According to GGA-PBEsol, hcp Cd (No. 194) (P = 1 GPa) has a volume of 20.5 Å³ per atom. In the lab, Cd (P63/mmc) at ambient pressure shows a volume of 21.59 Å³/atom (diffraction). According to vdW-DF-cx, Tb₂Cl₅F (No. 6) has a density of 4.79 g/cm³ and an energy above competing phases of 40 meV/atom. At the r2SCAN+D3 level, SrGaSiH (No. 164) shows a density of 4.19 g/cm³ and an energy above competing phases of 10 meV/atom. According to r2SCAN+U, SrCrO₂ (No. 63) has a density of 4.82 g/cm³ and an energy above competing phases of 174 meV/atom. At the r²SCAN level, CaTcSiO₅ (No. 15) shows a density of 4.31 g/cm³, an energy above competing phases of 1 meV/atom and a cohesive energy of 6.07 eV/atom. According to r²SCAN, W2Si (I4/mcm) has a density of 15.20 g/cm³, an energy above competing phases of 19 meV/atom, a cohesive energy of 7.00 eV/atom and a states at Fermi level of 0.54 per eV per atom. At the r²SCAN level, SrNiSn₂ (No. 63) shows an energy of formation of -0.52 eV per atom. According to GW (G0W0@PBE), MgBe₂N₂ (No. 164) (uniaxial ε_[0001] = +1%, ε⊥ = 0) has a computed band gap of 5.54 eV. According to HSE06 with spin-orbit coupling, BaSrPb (No. 62) has an excess of the least direct gap over the band gap by HSE06 with spin-orbit coupling of 0.00 eV and a narrowing of HSE06's band gap by spin-orbit coupling of 0.14 eV. According to r²SCAN, LiMgTiOsO₆ (No. 146) has a density of 6.00 g/cm³ and a cohesive energy of 5.64 eV/atom. According to r2SCAN+rVV10, Li₁₁Ta₃O₉F₄ (No. 8) has a volume of 9.1 Å³ per atom. According to HSE, Li2SiAs2 (I-42d) has a computed band gap of 1.91 eV. At the r²SCAN level, MgHfN2 (I41/amd) shows a bulk modulus of 206 GPa. At the GGA-PBEsol level, WHfN₂ (No. 187) (in the unit cell of WMoN₂) shows a resistivity from phonons at 300 K (in the basal plane) of 14.85 μΩ cm, a resistivity from phonons at 300 K (along c) of 132.5 μΩ cm, an electron-phonon coupling constant λ of 0.155 and an electrons' mean free path at 300 K of 16.43 nm. At the LDA level, cassiterite (SnO₂) (P = 4 GPa) shows a mean electron mass of 0.19 electron masses. Experiment gives SnO2 (P42/mnm) at ambient pressure an electron mass of 0.3 m_e (density-of-states). According to GGA-PBE, KInS2 (I-42d) has a density of 2.98 g/cm³, an energy above competing phases of 26 meV/atom and a cohesive energy of 3.26 eV/atom. At the r²SCAN level, ThIrPd₂ (No. 123) shows a net moment of 0.00 μB per atom. At the r²SCAN level, ThSnI (P4/nmm) shows a density of 8.11 g/cm³, an energy above competing phases of 220 meV/atom, a cohesive energy of 4.22 eV/atom and a states at Fermi level of 0.63 per eV per atom. According to r2SCAN+rVV10, KNaS (No. 62) has an energy of formation of -1.31 eV per atom. According to GGA-PBEsol, CoAsS (No. 198) has a Poisson's ratio (Hill average) of 0.202, a longitudinal speed of sound in a polycrystal of 6.922 km/s, a transverse speed of sound in a polycrystal of 4.232 km/s and an elastic Debye temperature of 579.2 K. At the SevenNet-l3i5 (machine-learned potential) level, TiNb2CN2 (P-6m2) shows a lowest optical phonon at the zone centre (negative if imaginary) of 104.9 cm⁻¹. According to PBE+D4, a (11-20)-oriented surface of AlGaO₃ (No. 161) (9.7 Å slab) has a computed smallest direct gap of 2.429 eV. Experiment gives AlGaO3 (alloy, R-3c) a band gap of 6.45 eV (film, XPS energy-loss onset). At the r²SCAN level, RbAu5P2 (I4/mmm) shows a highest vibration at Γ, without the longitudinal shift of 423 cm⁻¹ and a lowest optical vibration of -24 cm⁻¹. According to HSE06+D3, GaAlSe₃ (No. 36) has an energy of formation of -0.84 eV per atom. At the r2SCAN's bands fitted to HSE06's (with spin-orbit coupling) level, Ga₂Al₄O₉ (No. 165) (temperature: 300, bands: hse06, carriers: holes, doping: 19) shows a band gap of the bands used, in HSE06 with spin-orbit coupling of 6.59 eV. At the LDA level, Sm-type Li (+3.38% shear deformation between [11-20] and [0001]) shows a density of states within about 0.2 eV of the Fermi level of 0.488 states/eV per atom, a mean Fermi velocity of 7.610 10⁵ m/s, a Drude plasma energy (mean over directions) of 6.615 eV, a resistivity times mean free path, ρλ (mean over directions) of 9.233 10⁻¹⁶ Ω m², an energy relative to the unstrained cell of 0.489 meV/atom and a shear stress of 0.220 GPa. In experiments on unstrained Li (Im-3m), the plasma energy is 6.4 eV (by fitting optical data). According to r2SCAN+rVV10, K₂AgAsSe₄ (No. 70) has a computed least direct gap of 1.16 eV. At the GGA-PBE level, Fe₃Rh₂Ga (No. 164) shows a largest atomic moment of 2.97 μB, a magnetisation of 1.37 T, a size of the spin polarisation at Fermi level of 2 % and a lead of parallel spins over the best other order of 40 meV per magnetic atom. According to r2SCAN+rVV10, NbWO₂Cl₄ (No. 8) has a spin polarisation of the current, negative for the minority spin of 0.0 %, a root-mean-square Fermi velocity of 5.56 10⁵ m/s, a lowest plasma frequency of any direction of 0.08 eV, a resistivity times mean free path of 39.2 10⁻¹⁶ Ω m², a resistivity times mean free path, along the best axis of 13.4 10⁻¹⁶ Ω m² and a highest plasma frequency of 4.62 eV. At the RPBE level, K₃Na₃(NO₂)Br₅ (No. 1) (compare: mixture) shows a volume in RPBE of 30.51 Å³ per atom and a formation energy in RPBE of -1.398 eV per atom. At the PET-MAD-S 1.6 (machine-learned potential) level, a (11-20)-oriented surface of ZrSiC₂ (No. 160) (6.6 Å slab) shows a surface energy of 1.38 J/m². According to r²SCAN, AgAuF₄ (No. 12) has a net moment of 0.00 μB per atom.